{"formula": "AgUBr6 (silver uranium bromide)", "sg": "C2", "xc": "r2SCAN+rVV10", "energy above the convex hull [meV per atom]": 0.0, "cohesive energy (E_coh) [eV per atom]": 3.44, "calculated density [g/cm3]": 5.45, "DFT+SOC formation energy [eV per atom]": -1.198}
{"formula": "Th-Fe compound ThFe", "sg": "Cmcm", "case": "double counting: fixed, bands: r2scan, kelvin: 600", "xc": "r2SCAN+DMFT at 600 K with a fixed double counting", "smaller of the magnetic-ion shares of the valence and conduction band edge states in DMFT, taken as 0 when no gap exists or a wide band sets it [%]": 0.00}
{"formula": "tetragonal Nb5Te4(110) on top of hexagonal AlN(11-20)", "xc": "r2SCAN+rVV10", "smallest cross-interface atomic separation [Å]": 2.37, "interfacial dipole shift [eV]": 0.30}
{"formula": "D024 TiNi3", "case": "negative charge carriers (e⁻)", "xc": "r2SCAN with spin–orbit coupling", "remark": "The undoped crystal's own electrons and holes change the coefficient by 10 μV/K or more up to 10²¹ per cm³ at 300 K, up to 10²¹ at 600 K and up to 10²¹ at 900 K, and the second set's often at heavier doping and lower temperature too. Those values, of which some even have their sign reversed, hang on the overlap, and on giving electrons and holes the same relaxation time", "S (300 K, doping 1e+18 cm⁻³) [uV/K]": -2, "S (300 K, doping 1e+19 cm⁻³) [uV/K]": -2}
{"formula": "Ti-Nb-Al compound Ti2NbAl3", "sg": "P-3m1", "xc": "GGA-PBEsol", "B0 [GPa]": 123}
{"formula": "Mo-Fe-Ir compound MoFeIr2", "sg": "I-4m2", "xc": "PET-OMat-S (machine-learned potential)", "remark": "without LO-TO splitting", "highest phonon wavenumber at q = 0 (without LO–TO splitting) [cm-1]": 203}
{"formula": "V12Ge3As", "sg": "Pmmm", "xc": "r²SCAN", "free-carrier plasma frequency [eV]": 3.01, "root-mean-square Fermi velocity [×10⁵ m/s]": 1.83, "ρλ [×10⁻¹⁶ Ω m²]": 11.7, "ωp,min [eV]": 2.96, "largest principal plasma frequency [eV]": 3.08, "ρλ product along the best axis [×10⁻¹⁶ Ω m²]": 11.4}
{"formula": "C15H10Br2ClHgN3O", "sg": "P-1", "xc": "r2SCAN+rVV10", "energy above the convex hull [meV per atom]": 269, "cohesive energy (E_coh) [eV per atom]": 4.99, "calculated density [g/cm3]": 2.73, "DFT+SOC formation energy [eV per atom]": -0.103}
{"formula": "BaPd2O3 (barium palladium oxide)", "sg": "Cmmm", "xc": "r²SCAN", "cell volume per atom [Å^3/atom]": 16.1}
{"formula": "SrGaO (strontium gallium oxide)", "sg": "C2/m", "xc": "r²SCAN", "E_form [eV per atom]": -1.90}
{"formula": "NaBa4Sb3O12", "sg": "Im-3m", "case": "Na vacancy", "xc": "r2SCAN with HSE06 band edges", "remark": "further charges may be stable", "ZPL energy for electron capture by the 0 charge state [eV]": 2.90, "Franck–Condon relaxation energy on electron trapping by the 0 charge state [eV]": 1.14, "average phonon energy for electron capture in charge state 0 [meV]": 53, "lower limit of the Huang-Rhys parameter for electron capture at q = 0": 21.5, "classical electron capture barrier for charge state 0 [eV]": 0.68, "photoluminescence peak energy for radiative recombination of a conduction-band electron with the defect in charge state 0 [eV]": 1.76}
{"formula": "Sr2GaSn", "sg": "P21/m", "xc": "r²SCAN", "Sr-4d N(EF) per eV per Sr atom": 0.41, "Ga-4s N(EF) per eV per Ga atom": 0.010, "Ga-4p N(EF) per eV per Ga atom": 0.72, "Sn-5s N(EF) per eV per Sn atom": 0.006, "Sn-5p N(EF) per eV per Sn atom": 0.25}
{"formula": "Ta3V3Ir2", "sg": "R32", "xc": "r²SCAN", "CIELAB lightness": 85, "CIELAB a*": -2, "CIELAB b* (+ yellow, − blue)": 4, "C*": 5}
{"formula": "TlAl(SO4)2", "sg": "P-3m1", "case": "(01-12) surface, ending in O over O, S, 2 O, O, TlAl, O and S, from the bulk band edges", "xc": "HSE", "surface electron affinity (EA) [eV]": 1.85}
{"formula": "hexagonal gadolinium oxysulphide", "sg": "P-3m1", "lab value": "ordered moment = 6.78 μB (powder, for Gd, 1.8 K, magnetisation plateau above 12 T)", "xc": "r2SCAN+SOC", "max. atomic spin moment ms [Bohr magnetons]": 6.691, "maximum magnitude of the site-projected orbital moment [Bohr magnetons]": 0.008}
{"formula": "Ti7Zn", "sg": "I4/mmm", "xc": "r²SCAN", "magnetic moment per atom [μ_B/atom]": 0.00}
{"formula": "NaPbIrH6", "sg": "F-43m", "case": "Mn substituting for Ir, 1 in 4", "xc": "HSE", "remark": "doubtful: it includes the strain energy of another functional's geometry", "substitutional energy [eV]": 3.42}
{"formula": "Ge2TeSe", "sg": "Pm", "case": "Te_{Ge} center, 1b lattice site, (x, y, z) = (0.46, 0.5, 0.47), growth limit where this defect forms most easily", "xc": "r2SCAN+rVV10 with HSE06 band edges", "remark": "further charges may be stable", "midgap formation energy [eV]": 0.72}
{"formula": "Ta2CN", "sg": "P-3m1", "xc": "HSE", "theoretical E_gap [eV]": 0.00}
{"formula": "Co3CrO8 (cobalt chromium oxide)", "sg": "Cc", "xc": "r2SCAN+U shifted to the HSE06 gap", "theoretical offset of the absorption onset above the band gap [eV]": 0.07, "optical absorption edge at 10 μm⁻¹ (direct transitions only) [eV]": 1.76, "linear absorption coefficient (direct transitions, 589 nm) [per μm]": 14, "photovoltaic efficiency limit of a 0.5 μm film from direct optical transitions [%]": 27.2}
{"formula": "ML GaSe supported on graphite", "xc": "r2SCAN+rVV10", "ideal work of separation (unrelaxed) [J/m^2]": 0.280, "vertical distance between the monolayer and the surface [Å]": 3.485, "WF of the contact [eV]": 4.315, "vacuum level (VL) shift due to the added sheet [eV]": 0.224}
{"formula": "C10H8Cl2CuI2N2", "sg": "P-1", "case": "+1.5% [100] uniaxial strain, lateral dimensions fixed", "xc": "r²SCAN", "hole conductivity effective mass (directional harmonic mean) [m₀]": 1.959, "max. atomic spin moment ms [Bohr magnetons]": 0.595}
{"formula": "Sr4NF5", "sg": "Immm", "xc": "HSE", "electronic contribution to the dielectric constant": 2.72, "refractive index (RI)": 1.65, "linear birefringence": 0.092, "reflectance R (hν < Eg)": 0.060, "optical polarizability [Å³ per formula unit]": 15.9}
{"formula": "langasite-type La3Zn3Ge2SbO14", "xc": "r²SCAN", "spontaneous polarization Ps [μC/cm2]": 0.0}